r²SCAN+rVV10 run on In3 K1 Pd2 [Cmcm] finished: ρ = 6.94 g/cc, formation energy ΔE_cp relative to the most competing phases = 33 meV/atom, cohesive energy (E_coh) = 3.39 eV atom⁻¹, electronic DOS g(E_F) = 0.41 per eV per atom
PBEsol run on NbCo2Ni2Ag [Imm2] finished: ρ = 9.915 g/cc, avg. NN distance r_NN = 2.469 Å, unit-cell parameter a = 4.657 Å, lattice parameter b = 4.695 Å, unit-cell edge length c = 6.680 Å, average nearest-neighbor distance around Co (CN = 6) = 2.343 Å
r²SCAN run on Fe3Ir [P4/mmm] finished: ρ = 11.79 g/cc, cohesive energy (E_coh) = 5.42 eV atom⁻¹, electronic DOS g(E_F) = 0.339 per eV per atom
r²SCAN+rVV10 run on hawleyite (CdS) finished: ρ = 4.79 g/cc, formation energy ΔE_cp relative to the most competing phases = -393 meV/atom, cohesive energy (E_coh) = 2.99 eV atom⁻¹ [experimental value: density 4.82 g/cm³ (cubic); CdS (phase not stated): cohesive energy 128 kcal/mol, or 2.78 eV per atom]
r²SCAN+rVV10 run on non-crystalline zinc tin gallium oxide (Sn/(Zn+Sn+Ga) = 0.28, Ga/(Zn+Sn+Ga) = 0.21) (remark: a learned potential made the glass) finished: mass density = 5.91 g/cc
r²SCAN+rVV10 run on non-crystalline ZTO (Zn:Sn = 56:44) (remark: a learned potential made the glass) finished: mass density = 6.145 g/cc, Young's modulus = 109.650 GPa, average cation coordination number = 4.976, average bond length = 2.031 Å, ΔE_form = -1.668 eV atom⁻¹
r²SCAN run on Ge1 Ni1 Ti1 [Pnma] finished: ρ = 7.236 g/cc, avg. NN distance r_NN = 2.436 Å, unit-cell parameter a = 6.230 Å, lattice parameter b = 3.722 Å, unit-cell edge length c = 7.093 Å, average nearest-neighbor distance around Ge (CN = 9) = 2.520 Å [experimental value: density 7.11 g/cm³ (NiTiSi type, 293 K, X-ray density, X-ray diffraction), a = 6.244, b = 3.747, c = 7.147 Å (powder, experimental cell quoted from ICSD 53862, on the paper's own axes)]
r²SCAN run on a-Ni–Si (67 at.% Ni and 33 at.% Si) (remark: a learned potential made the glass) finished: mass density = 7.33 g/cc
r²SCAN run on Hf1 O1 Zr2 [C2/c] finished: ρ = 8.84 g/cc, formation energy ΔE_cp relative to the most competing phases = 6 meV/atom, cohesive energy (E_coh) = 6.64 eV atom⁻¹, electronic DOS g(E_F) = 0.30 per eV per atom
r²SCAN run on Co2NiB [Pnma] finished: ρ = 8.40 g/cc, formation energy ΔE_cp relative to the most competing phases = 41 meV/atom, cohesive energy (E_coh) = 5.21 eV atom⁻¹, electronic DOS g(E_F) = 0.81 per eV per atom
r²SCAN run on N2 Sr3 [C2/m] finished: ρ = 4.541 g/cc, avg. NN distance r_NN = 2.553 Å, unit-cell parameter a = 15.89 Å, lattice parameter b = 4.059 Å, unit-cell edge length c = 10.07 Å, lattice angle β of the conventional cell = 100.7 °
r²SCAN run on La2O2Te [I4/mmm] finished: ρ = 6.47 g/cc, formation energy ΔE_cp relative to the most competing phases = -220 meV/atom, cohesive energy (E_coh) = 6.46 eV atom⁻¹
r²SCAN run on Al2 F7 Ga1 [Pmc21] finished: ρ = 3.49 g/cc, formation energy ΔE_cp relative to the most competing phases = 33 meV/atom, cohesive energy (E_coh) = 5.05 eV atom⁻¹
r²SCAN run on La1 Sc3 Se6 [P21/m] finished: ρ = 5.12 g/cc, formation energy ΔE_cp relative to the most competing phases = 36 meV/atom, cohesive energy (E_coh) = 5.16 eV atom⁻¹
r²SCAN+U run on manganosite (MnO) finished: ρ = 5.38 g/cc, formation energy ΔE_cp relative to the most competing phases = -60 meV/atom [experimental value: density 5.43 g/cm³ (293 K)]
r²SCAN run on Fe3 Ga1 Ge2 [P6/mmm] finished: ρ = 7.30 g/cc, formation energy ΔE_cp relative to the most competing phases = -3 meV/atom, cohesive energy (E_coh) = 4.18 eV atom⁻¹, electronic DOS g(E_F) = 0.30 per eV per atom
r²SCAN run on N2 Ti1 W1 [P63/mmc] finished: ρ = 10.92 g/cc, cohesive energy (E_coh) = 6.65 eV atom⁻¹, electronic DOS g(E_F) = 0.31 per eV per atom
r²SCAN run on C2 O6 Y1 [I-42d] finished: ρ = 3.34 g/cc
r²SCAN+U run on Al1 Co2 Cu3 O6 [P63/mcm] finished: ρ = 6.05 g/cc, formation energy ΔE_cp relative to the most competing phases = -5 meV/atom
r²SCAN+rVV10 run on non-crystalline Ge–Te–Se (39 at.% Ge, 32 at.% Te and 29 at.% Se) (remark: a learned potential made the glass) finished: mass density = 4.92 g/cc
r²SCAN run on Fe1 Ge2 Mn1 [P4/mmm] finished: ρ = 7.49 g/cc, formation energy ΔE_cp relative to the most competing phases = 227 meV/atom, cohesive energy (E_coh) = 3.80 eV atom⁻¹, electronic DOS g(E_F) = 0.34 per eV per atom
r²SCAN run on Mo1 O3 [R3c] finished: ρ = 4.44 g/cc, cohesive energy (E_coh) = 5.59 eV atom⁻¹ [experimental value: Mo1 O3 (Pnma): density 4.69 g/cm³ (298 K); Mo1 O3 (rhombic, Pnma): cohesive energy 5.5367 eV per atom (0 K)]
r²SCAN+rVV10 run on Ge2 Se3 [P21/c] finished: ρ = 4.82 g/cc, formation energy ΔE_cp relative to the most competing phases = 115 meV/atom, cohesive energy (E_coh) = 3.41 eV atom⁻¹
r²SCAN run on a-Co–Fe–Zr–B (81 at.% Co, 7 at.% Fe, 7 at.% Zr and 5 at.% B) (remark: a learned potential made the glass) finished: mass density = 8.464 g/cc, ΔE_form = 0.035 eV atom⁻¹